DFT results

Compound, Symmetry, System, expt., Method, Remark, Result
YScPt4Ga2, P-6m2, -, -, r2SCAN, -, reflectance (450 nm) 43 %; reflectance (550 nm) 47 %; reflectance (633 nm) 52 %; reflectance (650 nm) 53 %
VCrB2, Amm2, 1/1 SL, -, RPA@r²SCAN, -, formation energy -0.67 eV/atom
Fd-3m Co3O4(110) on Pbam Bi2Al4O9(100), -, -, -, r²SCAN+rVV10, -, work of separation 1.13 J/m²; shortest distance across 1.87 Å; interface dipole 0.763 eV
MnSe(100)/Ga2AsP(001) [zincblende (100)], -, -, -, r²SCAN+rVV10 with HSE06 band edges, -, valence offset (film less substrate) -0.37 eV; conduction offset (film less substrate) 0.07 eV
Cu2CdSnSe2S2, Fmm2, -, -, r²SCAN+SOC, "The undoped crystal's own electrons and holes change the coefficient by 10 μV/K or more up to 10¹⁸ per cm³ at 300 K, up to 10¹⁹ at 600 K and up to 10²⁰ at 900 K, and the second set's often at heavier doping and lower temperature too. Those values, of which some even have their sign reversed, hang on the gap, and on giving electrons and holes the same relaxation time. r2SCAN usually makes a gap too narrow. HSE06 gives these bands a gap of 0.82 eV", undoped Seebeck coefficient with scattering by density of states (300 K) -272 μV/K; undoped Seebeck coefficient with scattering by density of states (600 K) -128 μV/K; undoped Seebeck coefficient with scattering by density of states (900 K) -88 μV/K
zincblende beryllium oxide, -, -, BeO (P63mc): volume = 6.90 Å³/atom (diffraction), LDA, -, volume 6.8 Å³/atom
BaCaLaNbO6, Cm, -, -, WC, -, formation energy -3.07 eV/atom
RbNbWO6, Imma, -, -, HSE06, -, theoretical least direct gap 4.35 eV; theoretical band gap with spin-orbit coupling 3.97 eV; theoretical least direct gap with spin-orbit coupling 4.26 eV